Simulation summary

ZnSiAs0.219P1.781 (I-42d), random alloy / HSE06 / theoretical Eg (with SOC): 1.91 eV / theoretical bowing constant of the band gap: 0.42 eV
Pb6Sb2AsI3 (C2/m) / HSE06 / theoretical Eg (with SOC): 0.00 eV
Al₄CuPtSr₂ (Amm2, no. 38) / r²SCAN / theoretical Eg (with SOC): 0.00 eV
Cu₅Pt₆Ge (Cmmm, no. 65) / r²SCAN / theoretical Eg (with SOC): 0.00 eV
Au₁₀Cu₂Sr (Fmmm, no. 69) / r²SCAN / theoretical Eg (with SOC): 0.00 eV
SnO1.958Te0.042 (P42/mnm), random alloy / HSE06 / theoretical Eg (with SOC): 1.11 eV
Ir₂RuTe₆ (C2/m, no. 12) / HSE06 / theoretical Eg (with SOC): 0.00 eV
(InₓGa₁₋ₓ)₂O₃ (x = 0.625) (R-3c, no. 167), random substitutional alloy / HSE06 / theoretical Eg (with SOC): 3.08 eV / theoretical smallest direct band-gap energy Eg,dir: 3.29 eV / theoretical bowing constant of the band gap: 1.54 eV
MgTe₁₋ₓSeₓ (x = 0.511) (F-43m, no. 216), random substitutional alloy / HSE06 / theoretical Eg (with SOC): 2.90 eV / theoretical bowing constant of the band gap: 1.66 eV
Fe₂₀Ta₃B₆ (Fm-3m, no. 225) / r²SCAN / theoretical Eg (with SOC): 0.00 eV
ZnSe (F-43m) / dielectric-dependent hybrid r2SCAN / theoretical Eg (with SOC): 2.78 eV; vs lab value: band gap = 2.8 eV (0 K)
Eu₆IO₁₂ (R-3, no. 148) / r²SCAN / theoretical Eg (with SOC): 0.00 eV
SnY₆Si₂Te₃ (C2/m, no. 12) / HSE06 / theoretical Eg (with SOC): 0.00 eV
InTl₂Fr (P2₁/m, no. 11) / r²SCAN / theoretical Eg (with SOC): 0.00 eV
PtRhV₂ (P4/mmm, no. 123) / r²SCAN / theoretical Eg (with SOC): 0.00 eV
SnFeMg₁₄ (P-6m2, no. 187) / r²SCAN / theoretical Eg (with SOC): 0.00 eV
Ti₄InN₃ (P6₃/mmc, no. 194) / HSE06 / theoretical Eg (with SOC): 0.00 eV
Au₃CuLa₄ (Pmm2, no. 25) / r²SCAN / theoretical Eg (with SOC): 0.00 eV
(AlₓCo₁₋ₓ)₂O₃ (x = 0.875) (R-3c, no. 167), random substitutional alloy / HSE06 / theoretical Eg (with SOC): 4.63 eV
BiY (P6₃/mmc, no. 194) / HSE06 / theoretical Eg (with SOC): 0.00 eV; vs lab value: BiY (Fm-3m): band gap = 0 eV (metallic, no gap)
MnAu2Zn3 (Cmmm) / r²SCAN / theoretical Eg (with SOC): 0.00 eV
Ga₃Pt₂Ba₄ (C2/m, no. 12) / r²SCAN / theoretical Eg (with SOC): 0.00 eV
Pt₆RhNi₂ (C2/m, no. 12) / r²SCAN / theoretical Eg (with SOC): 0.00 eV
FeLi₄SbTe₂O₁₂ (P1, no. 1) / HSE06 / theoretical Eg (with SOC): 3.40 eV
InBi₃Ag₄S₈ (R-3m, no. 166) / HSE06 / theoretical Eg (with SOC): 0.07 eV
AuTa₅S (F-43m, no. 216) / r²SCAN / theoretical Eg (with SOC): 0.00 eV
Mg16TcAs7N24 (Pm) / r2SCANh / theoretical Eg (with SOC): 1.23 eV / density: 3.85 g/cm3 / energy relative to the most stable decomposition products: 69 meV/atom
Sc₃Y₅Sb₈ (R-3m, no. 166) / HSE06 / theoretical Eg (with SOC): 0.00 eV
Pu3PO3 (R-3) / r²SCAN / theoretical Eg (with SOC): 0.00 eV
Sn₂ZnY₃ (Pnma, no. 62) / r²SCAN / theoretical Eg (with SOC): 0.00 eV
Ag₃TeS₄ (Pmn2₁, no. 31) / HSE06 / theoretical Eg (with SOC): 0.00 eV
Bi₂Au₃Sb₂ (C2/m, no. 12) / r2SCAN+rVV10 / theoretical Eg (with SOC): 0.00 eV